HSE06 gives AlCuNa2F7 (Imma, No. 74) a highest Cu on-site moment magnitude within atom-centered spheres of 0.83 μ_B.
HSE06 predicts that CsNa4Hg3F12 (Im-3) has a highest Hg on-site moment magnitude within atom-centered spheres of 0.11 μ_B.
HSE06 gives CuMnSe2O8 (C2/m, No. 12) a highest Mn on-site moment magnitude within atom-centered spheres of 4.32 μ_B and a highest Cu on-site moment magnitude within atom-centered spheres of 0.79 μ_B.
HSE06 predicts that Ti6O7 (P-1, No. 2) has a highest Ti on-site moment magnitude within atom-centered spheres of 0.43 μ_B.
HSE06 gives Ce2FrBr8 (P-1, No. 2) a highest Ce on-site moment magnitude within atom-centered spheres of 0.66 μ_B.
HSE06 gives WGaCdO5 (C2/c, No. 15) a highest W on-site moment magnitude within atom-centered spheres of 0.43 μ_B.
HSE06 predicts that MgW2O6 (Pmn21) has a highest W on-site moment magnitude within atom-centered spheres of 0.36 μ_B.
HSE06 gives Ba2FeMoO6 (Immm) a highest Fe on-site moment magnitude within atom-centered spheres of 3.53 μ_B. Experimentally, Ba2FeMoO6 (Fm-3m) has an ordered moment of 4.1 μB (for Fe, give or take 0.1, at 10 K, by neutron diffraction, on a powder).